Calculated properties

At the r²SCAN and HSE06 level, ZnCuF$_5$ (space group P2$_1$/c, #14) shows a wavenumber ν̃ of the most intense IR line of 574 cm-1, a band strength A of the most intense IR absorption of 313 km/mol, a total IR intensity of 1915 km/mol and a highest polar LO phonon frequency of 642 cm-1. According to r²SCAN, Sr2AgZn6Al (space group C2/m) has a real part ε$_1$ of the complex permittivity for 633 nm light of -11 and an absorptive part ε$_2$ of the complex permittivity for 633 nm light of 18. According to r²SCAN with spin–orbit coupling, AuAgF$_6$ (space group R$\bar{3}$, #148) (remark: The undoped crystal's own electrons and holes change the coefficient by 10 μV/K or more up to 10¹⁸ per cm³ at 600 K and up to 10¹⁹ at 900 K, and the second set's often at heavier doping and lower temperature too. Those values hang on the gap, and on giving electrons and holes the same relaxation time. r2SCAN usually makes a gap too narrow. HSE06 gives these bands a gap of 1.39 eV) has an electrical conductivity per relaxation time σ/τ of the undoped material at 600 K of 0.017 ×10¹⁸ per Ω m s and an electrical conductivity per relaxation time σ/τ of the undoped material at 900 K of 0.37 ×10¹⁸ per Ω m s. According to r²SCAN, ordered Mg$_{1.75}$Zn$_{0.25}$In$_3$ (space group P$\bar{1}$, #2) has a Bader volume averaged over Mg sites of 7.7 Å3, a Bader volume averaged over Zn sites of 37.6 Å3 and a Bader volume averaged over In sites of 33.2 Å3. According to HSE06 with spin–orbit coupling, holes in ZnH$_2$C$_4$O$_4$ (space group C2/c, #15) has a Seebeck coefficient S at T = 300 K and doping concentration 1e+18 cm⁻³ of 701 μV/K, a Seebeck coefficient S at T = 300 K and doping concentration 1e+19 cm⁻³ of 503 μV/K and a Seebeck coefficient S at T = 300 K and doping concentration 1e+20 cm⁻³ of 306 μV/K. At the HSE06 level, a Li dopant on a Mo site in 2H-MoTe$_2$ (space group P6$_3$/mmc, #194) (substitution level 1/8) (remark: doubtful) shows a cell spin magnetic moment of 1 μ_B. At the r²SCAN+rVV10 level, PmKSe$_2$ (space group R$\bar{3}$m, #166) shows an effective mass of conduction electrons within the a–b plane of 0.46 m₀ and an electron mass parallel to the c-axis of 0.72 m₀. At the r²SCAN level, MgAl2GeO6 (space group C2/c) shows an electron m* at 2° relative to the a–b plane normal of 0.41 m₀, a b-axis electron effective mass of 0.47 m₀ and an effective mass of electrons at an angle of 2° to the crystallographic a axis of 0.50 m₀. According to r²SCAN, Na$_2$Y$_3$Te$_4$O$_{12}$Cl$_3$ (space group C2/c, #15) has a stiffness coefficient c$_{11}$ of 78.0 GPa, a stiffness coefficient c$_{12}$ of 30.8 GPa, a stiffness coefficient c$_{13}$ of 46.9 GPa, a stiffness coefficient c$_{22}$ of 121 GPa, a stiffness coefficient c$_{23}$ of 29.7 GPa and a stiffness coefficient c$_{33}$ of 70.8 GPa. At the r²SCAN level, Mg$_3$Sb$_2$ (space group P$\bar{3}$m1, #164) (temperature: 300) shows a largest principal value of the r2SCAN BTE lattice thermal conductivity tensor at 300 K of 1.49 W m⁻¹ K⁻¹, a direction-averaged phonon thermal conductivity of the isotopically pure crystal at 300 K from the Boltzmann transport equation with r2SCAN of 1.41 W m⁻¹ K⁻¹, a Γ$_{4ph}$/Γ$_{total}$ of heat-carrying phonons at 300 K (r2SCAN, BTE) of 16.5 %, a phonon mean free path at 50% cumulative lattice thermal conductivity at 300 K (BTE, r2SCAN) of 7.1 nm, a κ$_{ph}$,a (300 K, r2SCAN BTE) of 1.34 W m⁻¹ K⁻¹ and a phonon thermal conductivity along b at 300 K from r²SCAN Boltzmann transport calculations of 1.34 W m⁻¹ K⁻¹. When it is measured, the thermal conductivity is 1.55 W/(m K) (single crystal, in the basal plane, steady state below 300 K). According to r²SCAN, Ti5MoIr6 (space group Immm) has a heat of formation of -0.89 eV per atom. At the HISS level, Cd$_5$Mg$_2$S$_7$ (space group R3m, #160) shows a calculated lowest direct bandgap of 2.955 eV. According to HISS, the (11$\bar{2}$0) surface of Ag$_2$CaS$_2$ (space group P$\bar{3}$m1, #164) (film thickness 6.2 Å) has a conduction band minimum below the vacuum level of 3.18 eV. At the r²SCAN+U level, KNiH$_9$C$_2$O$_{10}$ (space group P$\bar{1}$, #2) shows a stiffness coefficient c$_{44}$ of 27.7 GPa, a stiffness coefficient c$_{55}$ of 23.5 GPa, a stiffness coefficient c$_{66}$ of 20.5 GPa, a stiffness coefficient c$_{14}$ of 4.3 GPa, a stiffness coefficient c$_{15}$ of 7.7 GPa and a stiffness coefficient c$_{16}$ of 0.8 GPa. According to r²SCAN, Mn$_2$CaTl$_2$Te$_4$ (space group C2/m, #12) has a mean atomic volume of 33.0 Å3/atom. According to r²SCAN, the (01$\bar{1}$8) surface of AlCo$_4$Fe$_2$Ge (space group R$\bar{3}$m, #166) has a work function of 4.71 eV.